Simulation summary

Q: What does OFR2 give for the sodium tantalum fluoride NaTaF₆ (#166) (remark: doubtful: it includes the strain energy of another functional's geometry)?
A: The formation energy from the elements is -3.02 eV/atom.

Task: estimate the HSE06 with spin–orbit coupling result for conduction electrons in yttrium tungsten nitride YWN₃ (#11).
Answer: maximum PF/τ at room temperature 3.5 ×10¹⁰ W/(m K² s), maximum PF/τ at 600 K 9.2 ×10¹⁰ W/(m K² s) and maximum PF/τ at 900 K 15 ×10¹⁰ W/(m K² s)

Q: What does r²SCAN+U give for Co2GeO4 (Fd-3m)?
A: The largest on-site spin moment (sphere-integrated) is 2.61 μ_B.
Experimentally, Co2GeO4 (Fd-3m) has an ordered moment of 3.2 μB (spinel, for Co, neutron diffraction).

Q: What does DFT (r2SCAN) give for the actinium copper aluminum oxide Ac₂CuAlO₆ (#123)?
A: The energy above the ground-state hull is 17 meV per atom, the atomization energy per atom is 6.08 eV/atom, the ρ is 9.03 g/cm^3 and the formation energy per atom including spin-orbit coupling is -2.915 eV/atom.

Task: estimate the HSE12s result for BaGeAs₂O₈ (#12).
Answer: calculated E_gap 5.54 eV

Task: estimate the DFT (r2SCAN) result for Ni₉Si₂Sb (#123).
Answer: atomic volume 11.1 Å³/atom

Task: estimate the r²SCAN+U result for the cesium potassium neptunium fluoride Cs₂KNpF₆ (#166).
Answer: EFG Vzz (Cs) -0.29 ×10²¹ V/m², quadrupole asymmetry parameter for cesium 0.00, absolute value of eQV_zz/h at the cesium nucleus 0.024 MHz, highest zero-field quadrupole resonance frequency of the Cs nuclei 0.005 MHz, EFG Vzz (K) 0.39 ×10²¹ V/m² and quadrupole asymmetry parameter for potassium 0.00

Q: What does optB86b-vdW give for the uranium iron phosphide UFe₂P₂ (#129) (+0.5% isotropic strain within the (001) plane)?
A: The net magnetic moment μ is 0.06 μ_B/atom.

Task: estimate the DFT (r2SCAN) result for the hafnium tantalum boride HfTaB₂ (#38).
Answer: spectral reflectance R(λ) at 450 nm 42 %, spectral reflectance R(λ) at 550 nm 49 %, spectral reflectance R(λ) at 633 nm 50 % and spectral reflectance R(λ) at 650 nm 50 %

Task: estimate the DFT (r2SCAN) result for the Ta-Pd compound TaPd (#129) (uniaxially strained by +0.8% along [100]).
Answer: atomic volume 16.4 Å³/atom

Task: estimate the DFT (PBEsol) result for Cd8SeSTe6 (Pm).
Answer: calculated E_gap 0.26 eV

Task: estimate the HSE06 with spin–orbit coupling result for conduction electrons in SiAsS (#2).
Answer: Seebeck coefficient (1e+18 cm⁻³ doping, 300 K) -517 μV/K, Seebeck coefficient (1e+19 cm⁻³ doping, 300 K) -321 μV/K, Seebeck coefficient (1e+20 cm⁻³ doping, 300 K) -140 μV/K and Seebeck coefficient (1e+21 cm⁻³ doping, 300 K) -36 μV/K

Task: estimate the HSE06 with spin–orbit coupling result for Hg0.25Zn0.75S0.9375Te0.0625/AlAs0.8125Sb0.1875 on GaAs(110).
Answer: valence band discontinuity ΔEv (positive if higher in Hg₀.₂₅Zn₀.₇₅S₀.₉₃₇₅Te₀.₀₆₂₅) -0.901 eV, calculated bandgap of Hg₀.₂₅Zn₀.₇₅S₀.₉₃₇₅Te₀.₀₆₂₅ 1.820 eV and calculated bandgap of AlAs₀.₈₁₂₅Sb₀.₁₈₇₅ 1.402 eV

Task: estimate the TASK result for Re₂MoSe₂Te₄ (#156).
Answer: net magnetic moment μ 0.20 μ_B/atom

Q: What does r²SCAN+rVV10 give for C₁₀H₉BrRu (#11)?
A: The effective electron mass in the c direction is 0.91 mₑ, the conduction-band effective mass along b is 4.2 mₑ and the conduction-band effective mass along the bc-plane normal is 18 mₑ.

Q: What does DFT (r2SCAN) give for the Sc-Co-Rh compound Sc₂CoRh (#123)?
A: The Sc atomic magnetic moment μ(Sc) is -0.21 μ_B, the Co atomic magnetic moment μ(Co) is 1.22 μ_B and the Rh atomic magnetic moment μ(Rh) is 0.04 μ_B.

Q: What does PET-OMat-S (machine-learned potential) give for the Hf-Au-Cu compound HfAuCu₄ (#216) (+1% isotropic strain within the (001) plane)?
A: The lowest zone-centre optic mode frequency (negative when imaginary) is 92.60 cm-1.

Task: estimate the hybrid DFT (HSE06) result for LiNbO3-type ZnTiO₃.
Answer: calculated E_gap 4.61 eV
As measured, ZnTiO3 (R-3) has a band gap of 3.1 eV.

Task: estimate the DFT (r2SCAN) result for Ca₃BiO₃Cl₃ (#62).
Answer: elastic constant C44 12.9 GPa, elastic constant C55 9.2 GPa and elastic constant C66 20.5 GPa

Q: What does r²SCAN+U give for Eu2MnSi2O7 (P-421m)?
A: The 298 K rms displacement ⟨u_c²⟩^(1/2) of europium atoms is 0.091 angstrom, the √⟨u_⊥c²⟩ of Eu at 298 K is 0.097 angstrom, the 298 K rms displacement ⟨u_c²⟩^(1/2) of manganese atoms is 0.103 angstrom, the √⟨u_⊥c²⟩ of Mn at 298 K is 0.083 angstrom, the 298 K rms displacement ⟨u_c²⟩^(1/2) of silicon atoms is 0.071 angstrom and the √⟨u_⊥c²⟩ of Si at 298 K is 0.081 angstrom.

Q: What does r²SCAN with spin–orbit coupling give for Cd₂OS (#8) (remark: The undoped crystal's own electrons and holes change the coefficient by 10 μV/K or more up to 10¹⁸ per cm³ at 600 K and up to 10¹⁹ at 900 K, and the second set's often at heavier doping and lower temperature too. Those values, of which some even have their sign reversed, hang on the gap, and on giving electrons and holes the same relaxation time. r2SCAN usually makes a gap too narrow. HSE06 gives these bands a gap of 1.19 eV)?
A: The undoped electrical conductivity over relaxation time along the best-conducting direction at room temperature is 6.2e-05 ×10¹⁸ per Ω m s, the undoped electrical conductivity over relaxation time along the best-conducting direction at 600 K is 0.036 ×10¹⁸ per Ω m s, the undoped electrical conductivity over relaxation time along the best-conducting direction at 900 K is 0.36 ×10¹⁸ per Ω m s, the electrical conductivity divided by relaxation time (undoped, second-best conducting axis, 300 K) is 4.5e-05 ×10¹⁸ per Ω m s, the electrical conductivity divided by relaxation time (undoped, second-best conducting axis, 600 K) is 0.028 ×10¹⁸ per Ω m s and the electrical conductivity divided by relaxation time (undoped, second-best conducting axis, 900 K) is 0.29 ×10¹⁸ per Ω m s.

Q: What does DFT (r2SCAN) give for BaP2O6 (P21/c)?
A: The atomic volume is 14.1 Å³/atom.
Measurements on it find a volume of 13.94 Å³/atom (diffraction).

Task: estimate the DFT (r2SCAN) result for the Li-Sn compound Li₃Sn (#225).
Answer: bulk modulus B0 30 GPa

Task: estimate the PBE0 result for nitrogen at an interstitial site adjacent to oxygen-site sulfur in monoclinic HfO₂ (remark: S_O–N_i(-1) can rearrange into a lower defect; S_O–N_i can rearrange into a lower defect; a level of S_O–N_i may be missing).
Answer: metastable charge-state transition level (−/2−) referenced to the VBM 3.98 eV

Task: estimate the DFT (r2SCAN) result for the Fe-Ni-Sn compound FeNi₉Sn₂ (#123).
Answer: minimum Fe–Ni interatomic distance 2.46 angstrom, nearest-neighbour Ni–Ni distance 2.46 angstrom and minimum Ni–Sn interatomic distance 2.58 angstrom

Task: estimate the DFT (r2SCAN) result for the yttrium copper molybdenum oxide YCuMo₂O₈ (#1).
Answer: modulus of rigidity (G) 44.9 GPa, Young modulus 116 GPa, ν 0.29, ρ 5.16 g/cm^3, incompressibility K 81.5 GPa and universal anisotropy index (5G_V/GR + KV/KR − 6) 1.8

Task: estimate the GW (G₀W₀@r²SCAN) result for BaHfSb₂O₈ (#12).
Answer: calculated lowest direct band-gap energy E_dir 5.093 eV

Task: estimate the DFT (r2SCAN) result for Zr2BiP (P63/mmc).
Answer: ρλ figure of merit along the worst transport axis 47.4 ×10⁻¹⁶ Ω m²

Q: What does DFT (r2SCAN) give for NiAuSn6 (R-3)?
A: The plasma frequency is 5.44 eV, the square root of the mean-square Fermi velocity is 8.05 ×10⁵ m/s, the ρλ is 14.4 ×10⁻¹⁶ Ω m², the minimum unscreened plasma frequency is 5.33 eV, the Drude plasma energy (maximum over directions) is 5.64 eV and the resistivity × MFP along the best axis is 13.0 ×10⁻¹⁶ Ω m².

Q: What does r²SCAN shifted to the HSE06 gap with spin–orbit coupling give for Bi₄HgSeS₆ (#12)?
A: The n∞ is 3.77, the electronic dielectric constant is 14.2, the RI at 589 nm is 4.42, the double refraction at long wavelengths is 0.590, the birefringence Δn at 589 nm is 0.411 and the optical absorption edge at 1 μm⁻¹ (direct transitions only) is 0.99 eV.

Task: estimate the r²SCAN+D3(BJ)-ATM result for Cd₄SnSiO₈ (#82) (in the Zn₄SnSiO₈ lattice) (remark: doubtful).
Answer: average high-frequency dielectric constant 4.042 and n∞ (orientational average) 2.010

Task: estimate the r²SCAN+U+rVV10 result for the cadmium manganese bromide CdMn₃Br₈ (#166) (T/K = 300).
Answer: 50% thermal conductivity accumulation frequency at 100 nm grain size 39 cm-1 and 90% thermal conductivity accumulation frequency at 100 nm grain size 92 cm-1